Computed values

monoclinic NpLa2Rb3Te6 (No. 12) by r²SCAN+rVV10 → calculated E_g (direct) 1.42 eV
tetragonal Rh4Zr4Zn3Mg (No. 107) by DFT-r2SCAN → lowest Γ-point phonon frequency excluding acoustic modes (imaginary reported as negative) 61.02 1/cm
RbCaCdBr5 (C2/c) by r²SCAN+rVV10 shifted to the HSE06 gap → direct absorption onset at α = 1 μm⁻¹ 4.65 eV, calculated blueshift of the absorption onset from the bandgap 0.06 eV, direct absorption onset at α = 10 μm⁻¹ 5.21 eV, α_dir(589 nm) 0.00 per μm, ideal solar cell efficiency η (thickness L = 0.5 μm, direct absorption) 0.0 %
monoclinic ordered Mg0.25Zn0.75S (No. 6) by DFT-HSE06 → calculated E_g (direct) 3.58 eV, calculated electronic band gap E_g with SOC included 3.57 eV; vs experiment: Mg0.25Zn0.75S (alloy, P63mc): band gap 3.95 eV (film, 300 K, optical transmission)
tetragonal Cu2ScLaO2Te2 (No. 99), at the lattice parameters of YScCu2O2Te2 by DFT-PBEsol → lowest Γ-point phonon frequency excluding acoustic modes (imaginary reported as negative) 60.14 1/cm
orthorhombic Cu4V5 (No. 69) by DFT-r2SCAN → atomic volume 12 Å³ per atom
rhombohedral RhLiF6 (No. 148) by DFT-r2SCAN → per-atom electron population of the occupied Rh(4d) states 6.3, rhodium 4d band centre (filled states only, valence band top at zero) -4.69 eV, per-atom electron population of the occupied F(2p) states 5.5, fluorine 2p band centre (filled states only, valence band top at zero) -3.37 eV
monoclinic Zn2LiNaK2O4 (No. 8), at the lattice parameters of Rb2NaLiZn2O4 by DFT-r2SCAN → static dielectric constant 14